strontium hexafluorogermanate (SrGeF6) (R-3m); DFT (r2SCAN); harmonic average of the effective mass of holes over crystal directions: 2.744 mₑ
TaNi15Zn4 (P4/mmm); DFT (r2SCAN); occupation n_5d per Ta atom: 4.2; tantalum 5d band centre (filled states only, Fermi level at zero): -3.58 eV; occupation n_3d per Ni atom: 8.9; nickel 3d band centre (filled states only, Fermi level at zero): -1.95 eV; occupation n_3d per Zn atom: 10; zinc 3d band centre (filled states only, Fermi level at zero): -7.24 eV
Fe3Pt7 (C2/m); DFT (r2SCAN); B0: 234 GPa
KAg2Sb2 (C2/m); r²SCAN+rVV10; D(EF) with spin-orbit interaction: 0.29 per eV per atom
cubic magnesium peroxide, (001) biaxial strain, ε = -3%; M11; calculated bandgap energy: 12.25 eV [measured: MgO2 (Pa-3): optical gap 4.41 eV (nanostructure, UV-Vis absorption)]
Hg4SiGe3 (R3m); DFT (r2SCAN); mass density: 8.236 g/cm³; avg. NN distance rNN: 2.528 angstrom; length of lattice vector a: 3.892 angstrom; c-axis lattice parameter: 48.34 angstrom; mean distance between the mercury site and the 4 closest atoms: 2.811 angstrom
Na2Pt(SeO3)2 (C2/m); DFT (r2SCAN); shortest Se–O bond length: 1.65 angstrom; shortest Pt–O bond length: 2.02 angstrom; shortest Na–O bond length: 2.28 angstrom
HfSnGe2O7 (C2); DFT (r2SCAN); shortest Ge–O bond length: 1.75 angstrom; shortest Hf–O bond length: 2.04 angstrom; shortest Sn–O bond length: 2.23 angstrom
Tl3Ce3NpSe8 (R-3m); r²SCAN+rVV10; separation of the two highest valence bands in the VBM spin channel: 0.00 eV; energy spacing ΔE between the α- and β-spin valence-band tops: 0.69 eV
HgFeBrF4 (C2/m); r²SCAN+U+rVV10; magnetic moment per atom: 0.00 μ_B/atom
Ag2PbSiS4 (I222); DFT (r2SCAN); heat of formation: -0.53 eV per atom
amorphous La43Al37Hf20 oxide; r²SCAN+rVV10 (remark: a learned potential made the glass); ρ: 5.91 g/cm³
Ti3NbAl2C2 (P3m1), (10-11) surface, terminated by a half layer of C, with Al, Ti and Nb beneath; DFT (r2SCAN); workfunction: 4.37 eV
PrAsSe (P4/nmm), (101) surface, Se-terminated, with As beneath; DFT (r2SCAN); E_surf: 0.78 J m⁻²
K3Pb2US6 (C2/m); r²SCAN+rVV10; occupation n_5f per U atom: 2.8; U 5f-band center vs. VBM (occupied states): -0.76 eV; occupation n_3p per S atom: 4.7; S 3p-band center vs. VBM (occupied states): -1.83 eV
YSc3Pd4 (P4/mmm); DFT (r2SCAN); intrinsic resistivity at 300 K: 13.9 μΩ·cm
praseodymium oxybromide (PrOBr) (P4/nmm), N substituting for O (N_O); r²SCAN+rVV10 with HSE06 band edges; ZPL of the conduction-band-to-defect transition (initial charge state 0): 3.64 eV; mean energy of the phonons coupled to electron capture by a center of charge 0: 32 meV; emission peak energy for radiative electron capture in charge state 0: 2.77 eV
La2NiIrZn4 (Amm2); DFT (r2SCAN); electric field gradient (EFG) Vzz at nickel nuclei: 8.09 ×10²¹ V/m²; η of the EFG at Ni: 0.25; Ni quadrupolar coupling constant CQ (absolute value): 31.7 MHz; highest nuclear quadrupole resonance frequency of nickel: 16.0 MHz
Ni3Ag5 (Cmmm); DFT (r2SCAN); magnetic moment per atom: 0.00 μ_B/atom
Co2Ga3 (P-3m1); SevenNet-l3i5 (machine-learned potential); B0: 141 GPa
BaSn2Te4 (I422); r²SCAN+rVV10; bulk resistivity times mean free path along the axis where the product is largest: 70.9 ×10⁻¹⁶ Ω m²
Y2NiIr4Ge3 (P-4m2); DFT (r2SCAN); B0: 179 GPa
Nb6Co16Si7 (Fm-3m), (100) surface, terminated by 4 Si, with Nb beneath; DFT (r2SCAN); workfunction: 4.55 eV
Ga8Al (P-1); DFT (r2SCAN); electric field gradient (EFG) Vzz at aluminum nuclei: -2.44 ×10²¹ V/m²; η of the EFG at Al: 0.28; Al quadrupolar coupling constant CQ (absolute value): 8.66 MHz; highest nuclear quadrupole resonance frequency of aluminum: 2.56 MHz
Ca3P2 (C2/m), holes; r²SCAN + SOC; thermoelectric power (TEP) at 300 K with doping of 1e+18 per cubic centimetre: 616 μV/K; thermoelectric power (TEP) at 300 K with doping of 1e+19 per cubic centimetre: 418 μV/K; thermoelectric power (TEP) at 300 K with doping of 1e+20 per cubic centimetre: 223 μV/K
C14H10F6N6 (C2/c); r²SCAN+rVV10; hole effective mass at 8 degrees from the direction perpendicular to the ab plane: 1.7 mₑ; hole band mass in a direction inclined at 8° to [100]: 5.0 mₑ
CrI2Br (C2/m); r²SCAN+U+rVV10; heat of formation: -0.70 eV per atom
Cmcm LaRh(010) on Cmcm AgCuS(010); r²SCAN+rVV10; shortest nearest-neighbor distance across the interface: 2.39 angstrom; interface dipole potential: -2.26 eV
RuGe4P4 (P1); DFT (r2SCAN); highest polar longitudinal optical phonon frequency: 420 cm-1
Ag2PbZrCl8 (P-1); r²SCAN+rVV10; E_hull: 45 meV/atom; cohesion energy: 3.61 eV per atom; mass density: 4.27 g/cm³; formation energy per atom including spin-orbit coupling: -1.423 eV per atom
rocksaline MgMoN2, Li substituting for Mg (Li_Mg); hybrid DFT (HSE06); (0/-) level relative to the valence band maximum: 0.03 eV; (0/-) level's depth below the conduction band minimum: 1.22 eV
amorphous Hf43Si26Al25Zr6 oxide; r²SCAN+rVV10 (remark: a learned potential made the glass); ρ: 6.037 g/cm³; Young's modulus: 127.034 GPa; average cation coordination number: 5.255; mean nearest-neighbour bond distance: 1.946 angstrom; formation energy: -3.390 eV per atom